As2S3 (space group Pnma), on the lattice of Sb2S3; HSE06+D3(BJ); computed minimum direct band gap: 1.402 eV; vs lab value: unstrained As2S3 (phase not stated): smallest direct gap = 2.8 eV (single crystal, absorption)
CdTe, sheared by +4.5% between the [001] and [110] axes; r2SCAN; computed minimum direct band gap: 1.032 eV; vs lab value: unstrained CdTe (F-43m): band gap = 1.49 eV (300 K)
Cd₂MgSTe₂ (space group I-4m2); LDA; computed minimum direct band gap: 0.886 eV
Rb2ZnBr4 (space group I4/mmm); rSCAN; computed minimum direct band gap: 3.125 eV
Mg₅HgO₆ (space group P-3m1); HSE06; computed minimum direct band gap: 2.697 eV
alpha-WO₃ (space group P4/ncc), uniaxially strained by -1.5% along [110]; HSE06; computed minimum direct band gap: 2.402 eV; energy relative to the unstrained structure: 2.183 meV/atom; σ (uniaxial, tension positive): -3.494 GPa; vs lab value: unstrained WO3 (P21/c): smallest direct gap = 3.5 eV (direct optical gap, photoelectrochemical)
ZnPb₃O₄ (space group Amm2); GW (G0W0 from r2SCAN); computed minimum direct band gap: 1.204 eV; median optical transition energy: 5.503 eV
N (space group P63/mmc), at 0.5 GPa; LAK; computed minimum direct band gap: 7.503 eV; vs lab value: N2 (Pa-3): optical gap = 8.5 eV (film, 6 K, VUV absorption)